Calculated properties

According to r2SCAN meta-GGA, Mn1 Pd12 Zr3 [P4/mmm] has an E_hull of 0.0 meV atom⁻¹, a cohesive energy (E_coh) of 5.09 eV/atom, a DOS at the Fermi level of 0.18 per eV per atom, a Sommerfeld parameter γ from the bare DOS at EF of 6.9 mJ/(mol K²) and a density ρ of 10.59 g/cc.
At the PBEsol+DMFT level, the Au4 Nb1(100) surface [I4/m] (9.6 Å film) shows a γel of 10.270 mJ/(mol K²).
According to r2SCAN meta-GGA, Ga2 Ir1 Sr1 [Pmmn] has an E_hull of 46 meV atom⁻¹, a cohesive energy (E_coh) of 4.25 eV/atom, a DOS at the Fermi level of 0.48 per eV per atom, a Sommerfeld parameter γ from the bare DOS at EF of 4.52 mJ/(mol K²), a density ρ of 8.02 g/cc and an energy of formation including the spin-orbit interaction of -0.596 eV/atom.
At the r2SCAN meta-GGA level, Al2 Fe4 Y3 [P-1] shows an E_hull of 54 meV atom⁻¹, a cohesive energy (E_coh) of 4.41 eV/atom, a DOS at the Fermi level of 0.68 per eV per atom, a Sommerfeld parameter γ from the bare DOS at EF of 14.31 mJ/(mol K²) and a density ρ of 5.60 g/cc.
At the r2SCAN meta-GGA level, Ba9In4N [I4/m] shows an E_hull of 18 meV atom⁻¹, a cohesive energy (E_coh) of 2.82 eV/atom, a DOS at the Fermi level of 0.77 per eV per atom, a Sommerfeld parameter γ from the bare DOS at EF of 25.5 mJ/(mol K²) and a density ρ of 4.79 g/cc.
According to r2SCAN meta-GGA, CuMnSnSe4 [Imma] has an E_hull of 9 meV atom⁻¹, a cohesive energy (E_coh) of 3.45 eV/atom, a DOS at the Fermi level of 0.28 per eV per atom, a Sommerfeld parameter γ from the bare DOS at EF of 4.69 mJ/(mol K²), a density ρ of 5.83 g/cc and an energy of formation including the spin-orbit interaction of -0.521 eV/atom.
According to r2SCAN meta-GGA, Cu1 Pd3 Te1 [P2_1/m] has an E_hull of 79 meV atom⁻¹, a cohesive energy (E_coh) of 3.87 eV/atom, a DOS at the Fermi level of 0.44 per eV per atom, a Sommerfeld parameter γ from the bare DOS at EF of 5.20 mJ/(mol K²), a density ρ of 10.67 g/cc and an energy of formation including the spin-orbit interaction of -0.167 eV/atom.
At the r2SCAN meta-GGA level, Pd3 Pt5 [R-3m] shows an E_hull of 0.0 meV atom⁻¹, a cohesive energy (E_coh) of 5.12 eV/atom, a DOS at the Fermi level of 1.93 per eV per atom, a Sommerfeld parameter γ from the bare DOS at EF of 36.48 mJ/(mol K²), a density ρ of 17.78 g/cc and an energy of formation including the spin-orbit interaction of -0.040 eV/atom.
At the PBEsol+DMFT level, NiAs-type titanium arsenide (TiAs) [P6_3/mmc] (at 8 GPa) shows a γel of 4.608 mJ/(mol K²).
According to r2SCAN meta-GGA, Mg3In4Bi [C2/m] has an E_hull of 93 meV atom⁻¹, a cohesive energy (E_coh) of 2.20 eV/atom, a DOS at the Fermi level of 0.43 per eV per atom, a Sommerfeld parameter γ from the bare DOS at EF of 8.16 mJ/(mol K²), a density ρ of 6.25 g/cc and an energy of formation including the spin-orbit interaction of -0.063 eV/atom.
According to r2SCAN meta-GGA, Ru2Ge [Pnma] has an E_hull of 98 meV atom⁻¹, a cohesive energy (E_coh) of 5.57 eV/atom, a DOS at the Fermi level of 0.79 per eV per atom, a Sommerfeld parameter γ from the bare DOS at EF of 5.58 mJ/(mol K²) and a density ρ of 11.06 g/cc.
According to PBEsol+DMFT, Ni3 S1 [C2/m] (+3.6% shear strain between [010] and [100]) has a γel of 15.076 mJ/(mol K²).
According to r2SCAN meta-GGA, F6 O4 Pb1 Zr3 [Fm-3m] has a vibrational entropy at 50 K of 22 J/(mol K), a vibrational entropy at 100 K of 74 J/(mol K), a vibrational entropy at 200 K of 195 J/(mol K), a vibrational entropy at 298 K of 297 J/(mol K), a vibrational entropy at 600 K of 514 J/(mol K) and a vibrational entropy at 1000 K of 686 J/(mol K).
According to r2SCAN meta-GGA, Ag1 Cr4 Mn1 Se8 [F-43m] has an E_hull of 0.0 meV atom⁻¹, a cohesive energy (E_coh) of 3.66 eV/atom, a DOS at the Fermi level of 0.27 per eV per atom, a Sommerfeld parameter γ from the bare DOS at EF of 8.8 mJ/(mol K²) and a density ρ of 5.49 g/cc.
According to DFT (PBEsol), digallium tritelluride (Ga2Te3) [Imm2] has a lowest optical phonon frequency at Γ (imaginary shown as negative) of 22.08 cm-1, an isotropically averaged linear thermal expansion coefficient (TEC) at 300 K of 10.51 10⁻⁶/K, a Grüneisen parameter at 300 K of 0.665, a heat capacity at 300 K under constant pressure of 121.05 J/(mol K) and a S(298.15 K) of 217.30 J/(mol K). When Ga2Te3 (F-43m) is measured, the linear thermal expansion coefficient is 8.3 10⁻⁶/K (300 K) and the standard entropy is 222.7 J/(mol K) (298 K). When Ga2Te3 (cubic zinc blende with disordered cation vacancies, F-43m) is measured, the heat capacity is 125.1 J/(mol K) (powder, 298 K, Tian-Calvet and relaxation calorimetry).
According to PBEsol+DMFT, Co1 Ti2 [I4/mmm] has a γel of 8.712 mJ/(mol K²). Experimentally, Co1 Ti2 (Fd-3m) has a Sommerfeld coefficient of 5.85 mJ/(mol K²) (by heat capacity, on a single crystal).
According to r2SCAN meta-GGA, In1 Pd7 Sn2 [I4/mmm] has an E_hull of 72 meV atom⁻¹, a cohesive energy (E_coh) of 4.22 eV/atom, a DOS at the Fermi level of 0.35 per eV per atom, a Sommerfeld parameter γ from the bare DOS at EF of 8.2 mJ/(mol K²), a density ρ of 10.19 g/cc and an energy of formation including the spin-orbit interaction of -0.451 eV/atom.
At the PBEsol+DMFT level, RuAu2O5 [I4mm] shows a γel of 5.320 mJ/(mol K²).
At the r2SCAN meta-GGA level, K5Pb24 [I-43m] shows an E_hull of 0.0 meV atom⁻¹, a cohesive energy (E_coh) of 2.64 eV/atom, a DOS at the Fermi level of 0.21 per eV per atom, a Sommerfeld parameter γ from the bare DOS at EF of 14.5 mJ/(mol K²), a density ρ of 8.89 g/cc and an energy of formation including the spin-orbit interaction of -0.182 eV/atom.
At the r2SCAN meta-GGA level, Cd1 In3 Mg4 [P4/mmm] shows an E_hull of 5 meV atom⁻¹, a cohesive energy (E_coh) of 2.01 eV/atom, a DOS at the Fermi level of 0.40 per eV per atom, a Sommerfeld parameter γ from the bare DOS at EF of 7.52 mJ/(mol K²) and a density ρ of 5.15 g/cc.
According to r2SCAN+U, LiNi2P3O10 [P21/m] has a CV at 50 K of 27 J/(mol K), a CV at 100 K of 94 J/(mol K), a CV at 200 K of 197 J/(mol K), a CV at 298 K of 258 J/(mol K), a CV at 600 K of 342 J/(mol K) and a CV at 1000 K of 376 J/(mol K).
According to r2SCAN+rVV10, K3VS4 [Pnma] has a CV at 50 K of 68.8 J/(mol K), a CV at 100 K of 125.6 J/(mol K), a CV at 200 K of 167.2 J/(mol K), a CV at 298 K of 181.6 J/(mol K), a CV at 600 K of 194.4 J/(mol K) and a CV at 1000 K of 197.6 J/(mol K).
At the r2SCAN meta-GGA level, La3Cu4P4O2 [I4/mmm] shows an E_hull of 0.0 meV atom⁻¹, a cohesive energy (E_coh) of 5.15 eV/atom, a DOS at the Fermi level of 0.27 per eV per atom, a Sommerfeld parameter γ from the bare DOS at EF of 8.3 mJ/(mol K²) and a density ρ of 6.25 g/cc.
According to PET-OMAD-S (machine-learned potential), Al5 In1 P6 [C222] has a lowest optical phonon frequency at Γ (imaginary shown as negative) of 80.61 cm-1, an isotropically averaged linear thermal expansion coefficient (TEC) at 300 K of 2.948 10⁻⁶/K, a Grüneisen parameter at 300 K of 0.428, a heat capacity at 300 K under constant pressure of 253.1 J/(mol K) and a S(298.15 K) of 280.3 J/(mol K).